Simulation summary

[HSE06] monoclinic AlTaO4 (#12): calculated band gap = 5.78 eV
[HSE06] alpha-P3N5 (#15): calculated band gap = 5.06 eV [expt.: P3N5 (amorphous): optical gap 5.1 eV (film, approximate value)]
[HSE06] Sr2MnSnCl8 (P2/m): calculated band gap = 4.08 eV
[HSE06] orthorhombic CdSnSbP (#24): calculated band gap = 0.32 eV
[HSE06] monoclinic Tl2CrPuS4 (#10): calculated band gap = 0.30 eV
[HSE06] tetragonal NaAlSiSe4 (#82): calculated band gap = 3.80 eV
[HSE06] rhombohedral BiNiO3 (#148): calculated band gap = 0.00 eV [expt.: BiNiO3 (triclinic distorted perovskite, P-1): band gap 1.1 eV (powder, soft X-ray emission and absorption)]
[optB88-vdW] cubic CoPt3(111) surface (#221), 11.1 Å thick: calculated band gap = 0.00 eV
[HSE06] orthorhombic BiSbO3 (#58): calculated band gap = 3.80 eV
[HISS] monoclinic Cd2Sn2S3Se (#8): calculated band gap = 1.77 eV
[HSE06] Ca3Mn2O7 (Cmcm): calculated band gap = 2.69 eV [expt.: Ca3Mn2O7 (Cmc21): band gap 1.29 eV (polycrystal, 295 K, diffuse reflectance)]
[HSE06] orthorhombic Ti2Te (#63): calculated band gap = 0.00 eV